monoclinic ZnBa$_{2}$O$_{3}$ (C2/c), oxygen self-interstitial (O$_\text{i}$); r²SCAN with HSE06 band edges (remark: further charges may be stable); transition level above valence band (0/-1) 2.10 eV; transition level below conduction band (0/-1) 2.31 eV; transition level above valence band (-1/-2) 2.21 eV; transition level below conduction band (-1/-2) 2.19 eV
CuYCaSeS2 (Cmcm, No. 63); r²SCAN with spin–orbit coupling; undoped carriers of each sign (900 K) 2.4e+16 per cm³
rhombohedral Be$_{4}$LiP$_{3}$ (R$\bar{3}$m), (0001) face; DFT (r2SCAN); surface energy 0.51 J/m2
4H-SnS$_{2}$ (P6$_{3}$mc), -1% uniaxial deformation along [11$\bar{2}$0]; r²SCAN+D3(BJ); onset of strong absorption (10 per μm) 2.814 eV; reflectance at 589 nm 25.37 %; refractive index at 589 nm 3.029; extinction coefficient at 589 nm 0.023; refractive index at 193 nm 2.521; extinction coefficient at 193 nm 2.396 [lab value: unstrained SnS2 (P-3m1): refractive index = 2.16 (at 589 nm, least principal value)]
KNaPb2Br6 (R3); PET-OMat-S (machine-learned potential); formation energy -1.36 eV/atom
tetragonal TiGeO$_{3}$ (I4/m); r²SCAN+U+rVV10; electron effective mass 1.00 m_e
triclinic C$_{11}$H$_{8}$ClN$_{3}$O (P$\bar{1}$); r²SCAN+rVV10; formation energy -0.08 eV/atom
monoclinic GdSiS$_{3}$ (P2$_{1}$/c); DFT (r2SCAN); computed band gap 1.76 eV
monoclinic MnCdKCl$_{6}$ (C2/c); r²SCAN+U+rVV10; electrons per atom (filled shells, K 3p) 6.0; band centre from the valence band top (filled shells, K 3p) -11.63 eV; electrons per atom (filled shells, Cd 4d) 10; band centre from the valence band top (filled shells, Cd 4d) -6.85 eV; electrons per atom (filled shells, Mn 3d) 5.0; band centre from the valence band top (filled shells, Mn 3d) -3.72 eV
hexagonal ZnGaTa$_{4}$C$_{2}$ (P$\bar{6}$m2); DFT (r2SCAN); density 12.89 g/cm³; mean distance to the nearest neighbour 2.330 Å; lattice constant a 3.111 Å; lattice constant c 13.57 Å; mean distance from the Zn site to its 12 nearest neighbours 2.972 Å
CdI$_{2}$, zinc on the cadmium site (Zn$_\text{Cd}$) in a sheet, substitution level 1/16; hybrid DFT (HSE06); ionization potential 7.03 eV
tetragonal ZnRuZr$_{2}$ (P4/mmm); hybrid DFT (HSE06); lowest optical phonon at the zone centre (negative if imaginary) 113.2 cm⁻¹
monoclinic CdAg$_{2}$P$_{2}$S$_{6}$ (C2/c); hybrid DFT (HSE06); computed least direct gap 2.92 eV; computed band gap with spin-orbit coupling 2.91 eV [lab value: band gap = 2.49 eV (298 K, diffuse reflectance)]
triclinic NiSe$_{4}$ (P1); r²SCAN+rVV10; largest atomic moment 1.17 μB; magnetisation 0.00 T; size of the spin polarisation at Fermi level 8 %
monoclinic TiBa$_{2}$S$_{4}$ (P2$_{1}$/m), tantalum on the titanium site (Ta$_\text{Ti}$); r²SCAN+rVV10 with HSE06 band edges (remark: further charges may be stable); unpaired electrons (charge +1) 0.00; unpaired electrons (charge 0) 1
Sr2Pd3ZnGe4 (P-4m2), -0.5% uniaxial strain along [001]; DFT-PBEsol; volume 19.4 Å³/atom
monoclinic LaTe$_{2}$ (C2/m), +0.75% uniaxial deformation along [100]; DFT-PBEsol (remark: doubtful); static dielectric constant 26.6
monoclinic AgOsP$_{2}$O$_{8}$ (C2/m); DFT (r2SCAN); Curie Weiss temperature -302 K
monoclinic NiZr$_{2}$Sb (P2$_{1}$/m); DFT (r2SCAN); states at Fermi level with spin-orbit coupling 0.73 per eV per atom
ScSnSbS5 (P21/m); r²SCAN+rVV10; volume 23.9 Å³/atom
monoclinic MoTl$_{2}$RbBr$_{8}$ (P2/m); r²SCAN+U+rVV10; sizes of spin moments (with spin-orbit coupling, Tl) 0.18 μB; sizes of spin moments (with spin-orbit coupling, Mo) 2.15 μB
monoclinic Sn$_{2}$Sr$_{2}$As$_{2}$P (C2/m); r²SCAN+rVV10; formation energy -0.80 eV/atom
monoclinic MgSrB$_{2}$O$_{5}$ (P2$_{1}$/c), silicon on the boron site (Si$_\text{B}$), Wyckoff position 4e at (0.36, 0.63, 0.12); hybrid DFT (HSE06); transition level above valence band (+1/-1) 4.55 eV; transition level below conduction band (+1/-1) 2.07 eV
calcite-type ScBO$_{3}$; DFT (r2SCAN); field gradient Vzz (Sc) -1.90 ×10²¹ V/m²; field gradient's asymmetry (Sc) 0.00; quadrupole coupling size (Sc) 10.1 MHz; highest NQR line (Sc) 2.17 MHz; field gradient Vzz (B) 2.77 ×10²¹ V/m²; field gradient's asymmetry (B) 0.00